First-principles data

Q: What does r2SCAN give for rhombohedral NaCd<sub>2</sub>PuO<sub>6</sub> in R3, rhombohedral?
A: The mean electron mass is 4.60 m_e.

Task: estimate the r²SCAN+rVV10 result for the (331) surface of MnCoIrSi in F-43m.
Answer: surface energy 2.6 J/m2

Task: estimate the r²SCAN+U+rVV10 result for tetragonal Cs<sub>4</sub>Mn<sub>3</sub>Cl<sub>10</sub> in I4/mmm, tetragonal.
Answer: largest spin moment within a sphere 4.48 μB

Task: estimate the r2SCAN result for hexagonal CaPt<sub>3</sub>Sn<sub>2</sub> in P6/mmm, hexagonal.
Answer: unscreened plasma energy of free electrons 5.50 eV, least unscreened plasma energy over polarisations 3.67 eV, lowest plasmon 14.56 eV, plasmonic quality −ε1/ε2 at 633 nm 0.41, sunlight absorbed by an opaque piece 41 % and daylight through a 10 nm film 34 %

Task: estimate the r2SCAN result for orthorhombic YCoIn<sub>2</sub> in Cmcm, orthorhombic.
Answer: field gradient Vzz (In) 8.98 ×10²¹ V/m², field gradient's asymmetry (In) 0.32, quadrupole coupling size (In) 168 MHz and highest NQR line (In) 27.7 MHz

Q: What does r2SCAN give for monoclinic PdPt<sub>2</sub>F<sub>9</sub> in C2, monoclinic?
A: The Curie Weiss temperature is 17 K.

Task: estimate the an estimate of Ce³⁺'s light (r²SCAN+U ΔSCF and a learned potential's force constants, scaled to measurement) result for TlLaP2S6 in P21/c.
Answer: estimated energy of Ce³⁺'s 5d-4f emission 3.08 eV

Q: What does r2SCAN give for orthorhombic Mg<sub>2</sub>ZnAl in Pmmm, orthorhombic?
A: The interband ε2 (0.5 eV) is 141, the interband ε2 (0.75 eV) is 53, the interband ε2 (1 eV) is 32, the interband ε2 (1.25 eV) is 29, the interband ε2 (1.5 eV) is 24 and the interband ε2 (2 eV) is 26.

Task: estimate the r²SCAN+U+rVV10 result for trigonal Rb<sub>3</sub>CaMn<sub>2</sub>Br<sub>9</sub> in P-3m1, trigonal.
Answer: largest spin moment within a sphere 4.52 μB

Q: What does PET-MAD-S 1.6 (machine-learned potential) give for YSeF in P-6m2 (remark: without LO-TO splitting)?
A: The top optical phonon is 335 cm-1.

Task: estimate the r²SCAN+rVV10 with HSE06 band edges result for a W substitutional on Nb (W<sub>Nb</sub>) in cubic Ag<sub>3</sub>NbS<sub>4</sub> in P-43m, cubic.
Answer: zero phonon line (hole capture at charge 0) 1.28 eV, relaxation energy (hole capture at charge 0) 0.08 eV, emission peak if radiative (hole capture at charge 0) 1.20 eV and emission width at 300 K (hole capture at charge 0) 0.15 eV

Task: estimate the r²SCAN+rVV10 result for rhombohedral AlGeTe in R-3m, rhombohedral.
Answer: layer thickness between outermost nuclei 8.25 Å, layer strain when freed 0.0 %, layer spacing in the crystal 11.84 Å and shortest contact between layers 4.29 Å